LAK run on BaMg₂P₂ (space group P3̄m1, #164) finished: computed bandgap = 1.8 eV
r²SCAN+rVV10 run on Tl₄GeTe₄ (space group P2₁, #4), non-spin-polarized finished: computed bandgap = 0.6 eV
HSE run on CuSiB₆ (space group C2/m, #12) finished: computed bandgap = 0.6 eV
HSE run on mercuric bromoiodide (HgIBr) (space group Pmn2₁, #31) finished: computed bandgap = 2.3 eV [measured: HgIBr (alloy, Cmc21): band gap 2.7 eV (approximate absorption edge from UV-vis diffuse reflectance)]
GGA-PBE run on Li3Nb4O8 (space group P2/m), no spin finished: computed bandgap = 0.0 eV
GGA-PBE run on Cs₂KCrBr₆ (space group P2₁/c, #14) finished: computed bandgap = 1.6 eV
DFT-LDA run on Ba₂NBr (space group R3̄m, #166) finished: computed bandgap = 1.0 eV
DD-RSH-CAM with spin-orbit coupling run on Cs3KHBr5 (space group P63/m) finished: computed bandgap = 7.4 eV